DFT results

Compound, Space group, Case, Functional, Computed energy band gap [eV], experiment
MgAu2F8, "C2/m, no. 12", -4.5% biaxial strain parallel to (001), r²SCAN, 2.24, -
C24H22I6S6, "P-1, no. 2", -, HSE06, 1.44, -
Cs2RbPuO5, "Immm, no. 71", -, r²SCAN, 1.86, -
Na2LiAsSe4, I-4, -, CAM-B3LYP, 4.74, -
LuScSi, I4/mmm, -2% biaxial strain in the (001) plane, rMS-RPBEl, 0.00, -
Mg2ZnCdO4, "I-4, no. 82", -, TPSSh, 2.44, -
trirutile Cr2TeO6, -, -, GW (G₀W₀@r2SCAN), 3.03, -
2H-MoSe2, "P6_3/mmc, no. 194", -, r2SCAN+rVV10, 1.06, "band gap 1.08 eV (2H, 300 K, photocurrent spectroscopy)"
Sn2H2Cl4, "P2_1/c, no. 14", -, HSE06, 4.36, -
BaCeGeO5, "C2/c, no. 15", -, HSE06, 4.20, -
LaCoAl4Ge2, "R-3m, no. 166", -, HSE12, 0.00, -
InGa3P3As, "R3m, no. 160", constrained to the InGa3P3Sb lattice, HISS, 1.71, -
CdZn3W4O16, "P2, no. 3", -, PBE0-1/3, 5.83, -
β-NaFeO2-type LiGaS2, -, -, vdW-DF-cx, 3.02, "optical gap 4.02 eV (at 80 K, from a Tauc plot of absorption, on a single crystal)"
LaGa2Br5, "C2/c, no. 15", -, r2SCAN+rVV10, 2.58, -
rocksalt MgSe, "Fm-3m, no. 225", -, DD-r2SCANH with spin-orbit coupling, 3.24, "MgSe (zincblende, F-43m): band gap 4.0 eV"